Simulation summary

When chalcopyrite AgGaTe2 is calculated with PBE+D3, the mean electron mass is 0.04 electron masses. When La2Lu2IrAu3 (Pmm2) (spin polarization neglected) is calculated with r²SCAN, the volume is 24.2 Å³ per atom. We ran r²SCAN on Hf2ZrC3 (P-3m1) (on the lattice of Hf2TiC3) and found that its resistivity times mean free path, ρλ (along c) is 27.17 10⁻¹⁶ Ω m². When Sr2Hg2Te (R-3m) is calculated with r2SCAN+rVV10, the net moment is 0.00 μB per atom. We ran r²SCAN on Hg4ScF5 (Cmmm) and found that its theoretical Kane energy of the transition across the least direct gap is 2.49 eV. When KNb3O6 (Immm) is calculated with r²SCAN, the energy of formation is -2.67 eV per atom. When NaTlO2 (R-3m) is calculated with PET-MAD-S 1.6 (machine-learned potential), the volume is 13.4 Å³ per atom. We ran HSE on Hf5Sn2Te3Se9 (Pm) and found that its theoretical band gap is 0.90 eV. We ran r²SCAN on BaLa2ZnS5 (I4/mcm) and found that its volume is 24.4 Å³ per atom. In the lab, it shows a volume of 24.20 Å³/atom (diffraction). When the (001) surface of Ti2Ge2SbS (P4/nmm) is calculated with r²SCAN, the work function is 5.23 eV. When La3YO6 (P3m1) is calculated with PBE0, the theoretical band gap is 6.21 eV. We ran PBEsol, Reuss's bound at 300 K on EuRu4P12 (Im-3) and found that its Reuss bulk modulus at 300 K by PBEsol is 169.7 GPa.